Simulation summary

Free carriers (electrons) in rock-salt hafnium(IV) carbide [Fm-3m] was studied in r²SCAN + spin-orbit coupling (remark: The undoped crystal's own electrons and holes change the coefficient by 10 μV/K or more up to 10²¹ per cm³ at 300 K, up to 10²¹ at 600 K and up to 10²¹ at 900 K, and the second set's often at heavier doping and lower temperature too. Those values hang on the overlap, and on giving electrons and holes the same relaxation time. r2SCAN can close a real gap. HSE06 gives these bands no gap), where its Seebeck coefficient S at T = 300 K and doping concentration 1e+18 cm⁻³ equals -11 μV/K, its Seebeck coefficient S at T = 300 K and doping concentration 1e+19 cm⁻³ equals -11 μV/K, its Seebeck coefficient S at T = 300 K and doping concentration 1e+20 cm⁻³ equals -12 μV/K and its Seebeck coefficient S at T = 300 K and doping concentration 1e+21 cm⁻³ equals -11 μV/K.
SrCa4S5 [C2/m] was studied in r²SCAN (remark: without LO-TO splitting), where its highest Γ-point phonon frequency equals 282 cm^-1.
Rh4Bi4Se3S [R3] (+1.6% uniaxial strain along [11-20], other dimensions held) was studied in r²SCAN, where its average nearest-neighbour interatomic distance equals 2.590 angstrom, its shortest center-to-vertex distance in the Se coordination polyhedron equals 2.555 angstrom and its first-shell Se bond distance (max.) equals 2.759 angstrom.
wolframite-type indium orthotantalate was studied in r²SCAN, where its elastic stiffness constant C44 equals 79.5 GPa, its elastic stiffness constant C55 equals 97.5 GPa, its elastic stiffness constant C66 equals 75.1 GPa, its elastic stiffness constant C15 equals 3.6 GPa, its elastic stiffness constant C25 equals -7.5 GPa and its elastic stiffness constant C35 equals 20.3 GPa.
A Sb substitutional on Te (Sb_Te) in orthorhombic ruthenium ditelluride was studied in HSE06 (remark: further charges may be stable), where its acceptor ionization energy (1−/0) equals 0.01 eV and its (1−/0) charge transition level below the CBM equals 1.07 eV.
KPb2YBr8 [P2/m] was studied in r²SCAN+rVV10, where its potassium 3p occupation number per atom equals 6.0, its barycentre of the filled part of the K 3p band referenced to the valence band edge E_v equals -11.94 eV, its lead 6s occupation number per atom equals 2.0, its barycentre of the filled part of the Pb 6s band referenced to the valence band edge E_v equals -6.39 eV, its lead 6p occupation number per atom equals 1.3 and its yttrium 4d occupation number per atom equals 1.6.
a film of hexagonal ZnO(11-20) on orthorhombic InPO4(011) was studied in r²SCAN+rVV10 with HSE06 band edges, where its valence band lineup (ZnO measured from InPO4) equals 1.65 eV and its conduction band lineup (ZnO measured from InPO4) equals -0.36 eV.
Within HSE06, ordered Ga0.5Al0.5As [P-3m1] (remark: doubtful: it includes the strain energy of another functional's geometry) is found to have a formation energy from the elements of -0.15 eV atom⁻¹.
The (10-11) surface of CuAl4 [R-3m] (9.7 Å thick) was studied in GGA-PBEsol, where its E_vac − E_F equals 4.19 eV.
Within r²SCAN + spin-orbit coupling, holes in the valence band of cadmium hexacyanoruthenate(II) [P-31m] is found to have a Seebeck coefficient S at T = 900 K and doping concentration 1e+18 cm⁻³ of 802 μV/K, a Seebeck coefficient S at T = 900 K and doping concentration 1e+19 cm⁻³ of 603 μV/K, a Seebeck coefficient S at T = 900 K and doping concentration 1e+20 cm⁻³ of 406 μV/K and a Seebeck coefficient S at T = 900 K and doping concentration 1e+21 cm⁻³ of 215 μV/K.
CoAlIrO6 [P-31c] was studied in r²SCAN+U, where its largest on-site spin moment (sphere-integrated) equals 2.65 Bohr magnetons and its energy by which the best altermagnetic configuration is favored over the best non-altermagnetic one equals -39 meV per magnetic atom.
ZrNi4Zn [F-43m] was studied in r²SCAN, where its room-temperature resistivity equals 33.0 μΩ-cm.
Within r²SCAN, Li7USe6 [R3] is found to have a uranium 6d occupation number per atom of 2.7, a uranium 5f occupation number per atom of 2.9, a barycentre of the filled part of the U 5f band referenced to the valence band edge E_v of -0.60 eV, a selenium 4p occupation number per atom of 4.9 and a barycentre of the filled part of the Se 4p band referenced to the valence band edge E_v of -1.45 eV.
Within r²SCAN+rVV10, Y2PI2 [P-3m1] is found to have a VLT (10 nm film) of 74 %, a width of the hyperbolic frequency range of 1.07 eV and an average interband ε₂ between 800 and 2500 nm of 0.49.
Within r²SCAN, Ti2V2Al [C2/m] is found to have a mean Ti Bader volume of 13.0 Å³, a mean V Bader volume of 16.0 Å³ and a mean Al Bader volume of 20.3 Å³.
RaMgGe [P4/nmm] was studied in r²SCAN, where its L* (CIELAB colour) equals 76, its redness (a*) equals 0.00, its b* equals 1 and its chroma (C*_ab) equals 1.
Fe3AuAl4 [P4/mmm] was studied in r²SCAN, where its L* (CIELAB colour) equals 75, its redness (a*) equals 0.00, its b* equals 5 and its chroma (C*_ab) equals 5.
MoNi [Cmcm] was studied in r²SCAN, where its main component V_zz of the EFG tensor at Mo equals 4.87 ×10²¹ V/m², its η_Q(Mo) equals 0.21, its Mo NQCC (absolute value) equals 2.59 MHz, its frequency of the uppermost Mo NQR line equals 0.771 MHz, its main component V_zz of the EFG tensor at Ni equals -0.63 ×10²¹ V/m² and its η_Q(Ni) equals 0.44.
Within r²SCAN, BaCaCuGe3 [Fmmm] is found to have a germanium 4p occupation number per atom of 3.4 and a band center ε_4p − E_F of occupied Ge states of -2.58 eV.
Au4InSb [Cm] was studied in r²SCAN, where its Sb NQCC (absolute value) equals 113 MHz and its frequency of the uppermost Sb NQR line equals 31.6 MHz.
Within r²SCAN, Ti4Fe3Cu [P4/mmm] is found to have a mass per unit volume of 6.49 g/cm³.
Free carriers (electrons) in monoclinic lanthanum disulphide was studied in HSE06 + spin-orbit coupling, where its max. power factor/τ (T = 300 K) equals 2.7 ×10¹⁰ W/(m K² s), its max. power factor/τ (T = 600 K) equals 7.5 ×10¹⁰ W/(m K² s) and its max. power factor/τ (T = 900 K) equals 14 ×10¹⁰ W/(m K² s).
Within LDA, oxalonitrile [Pbca] is found to have a volume per atom of 14.5 Å³ per atom.
Within GGA-PBEsol, columbite-type nickel(II) niobate is found to have a volume per atom of 10.9 Å³ per atom. Experimentally, it has a volume of 11.09 Å³/atom (diffraction).